As measured, NpO2F2 (UO2F2 type, R-3m, hexagonal axes, Z = 3) is found to have a conventional cell volume of 239 Å³.
As measured, GaP (zincblende, F-43m, 8 atoms per cell, 300 K) is found to have a conventional cell volume of 162 Å³.
Ba2Y2CuPtO8 (Pnma, Z = 4, diffraction) was studied experimentally, and its conventional cell volume equals 774 Å³.
As measured, Al2U (cF24, Fd-3m, Z = 8) is found to have a conventional cell volume of 478 Å³.
KF (rock-salt, Fm-3m, Z = 4, powder X-ray diffraction) was studied experimentally, and its conventional cell volume equals 152 Å³.
YbPd2Pb (Fm-3m, Z = 4, polycrystal, powder X-ray diffraction) was studied experimentally, and its conventional cell volume equals 305 Å³.
BaMgF4 (Cmc21, Z = 4, 150 K, diffraction) was studied experimentally, and its conventional cell volume equals 347 Å³.
NdSb (rock salt, Fm-3m, Z = 4) was studied experimentally, and its conventional cell volume equals 252 Å³.
PrRu4Sb12 (filled skutterudite, Im-3, 34 atoms per cell) was studied experimentally, and its conventional cell volume equals 795 Å³.
BaHgGeSe4 (Ama2, 28 atoms per cell, 153 K, X-ray diffraction) was studied experimentally, and its conventional cell volume equals 830 Å³.
As measured, InPS4 (I-4, 12 atoms per cell, diffraction) is found to have a conventional cell volume of 286 Å³.
As measured, NbNi2Sn (AlCu2Mn type, Fm-3m, Z = 4, powder) is found to have a conventional cell volume of 234 Å³.
Sn(HgSe2)2 (I-4, 14 atoms per cell) was studied experimentally, and its conventional cell volume equals 386 Å³.
As measured, C2H5O2N (P31, 30 atoms per cell, 295 K, diffraction) is found to have a conventional cell volume of 235 Å³.
As measured, Gd6C3Cl5 (C2/m, Z = 2, diffraction) is found to have a conventional cell volume of 621 Å³.
Al6Ru (Cmcm, Z = 4, 295 K, powder X-ray diffraction) was studied experimentally, and its conventional cell volume equals 440 Å³.